Simulation summary

With evGW0 from PBE, we obtain for CdCl2 (cadmium chloride) [R-3m] a minimum vertical QP gap in eigenvalue-only self-consistent GW with fixed W (evGW0) of 6.06 eV. Measurements on it find a band gap of 6.4 eV (single crystal, near-normal-incidence reflectance).
With evGW0 from r2SCAN, we obtain for CsNa2As [Fm-3m] a minimum vertical QP gap in eigenvalue-only self-consistent GW with fixed W (evGW0) of 1.92 eV.